Task: estimate the PBEsol result for MgZr3C (Pm-3m).
Answer: bulk modulus 127 GPa

Q: What does r²SCAN give for Pd<sub>9</sub>Au<sub>2</sub>Bi (P4/mmm, tetragonal)?
A: The bulk modulus is 165 GPa.

Q: What does r²SCAN give for Sc4CTe2Se (P2/m)?
A: The bulk modulus is 86 GPa.

Task: estimate the r²SCAN result for Lu<sub>8</sub>FeGe<sub>3</sub>O<sub>20</sub> (P1, triclinic).
Answer: bulk modulus 96 GPa

Task: estimate the r²SCAN result for AuInO2 (P63/mmc).
Answer: bulk modulus 140 GPa

Q: What does r²SCAN give for Al3Ge2As3 (R3m)?
A: The bulk modulus is 74 GPa.

Q: What does PET-MAD-S 1.6 (machine-learned potential) give for TaV2Mo3 (I4/mmm)?
A: The bulk modulus is 173 GPa.

Q: What does PBEsol give for Ga5AlN6 (Cmmm)?
A: The bulk modulus is 238 GPa.

Q: What does r²SCAN give for LaPd<sub>4</sub>Si<sub>12</sub> (Im-3, cubic)?
A: The bulk modulus is 125 GPa.

Task: estimate the PBEsol result for YBO3 (R-3c).
Answer: bulk modulus 146 GPa
Experiment gives YBO3 (monoclinic pseudo-vaterite, C2/c) a bulk modulus of 164 GPa (high-pressure powder XRD).

Task: estimate the r²SCAN+rVV10 result for Cd<sub>2</sub>Tl<sub>5</sub> (I4/mmm, tetragonal).
Answer: bulk modulus 39 GPa

Task: estimate the MACE-MPA-0 (machine-learned potential) result for Hf<sub>3</sub>Zr<sub>3</sub>Zn<sub>2</sub>O<sub>2</sub> (Cm, monoclinic).
Answer: bulk modulus 156 GPa